DFT results

When monoclinic Au-In-Bi compound Au3In2Bi2 (110) in C2/m, no. 12 (4.1 Å thin film) is calculated with HSE06 hybrid DFT, the theoretical electronic band gap is 0.00 eV. When orthorhombic lanthanum yttrium sulfide LaYS3 in Pnma, no. 62 is calculated with HSE06 hybrid DFT, the theoretical electronic band gap is 1.62 eV. Measurements on LaYS3 (P21/m) find a band gap of 2.0 eV (at an unstated temperature). When tetragonal tantalum cobalt aluminum arsenide Ta2Co2AlAs in I-42d, no. 122 (same cell size and shape as Ta2Co2AlSb) is calculated with HSE06 hybrid DFT, the theoretical electronic band gap is 1.27 eV. We ran HISS on orthorhombic Ag-Au-Sn compound AgAuSn8 in C222, no. 21 and found that its theoretical electronic band gap is 0.00 eV.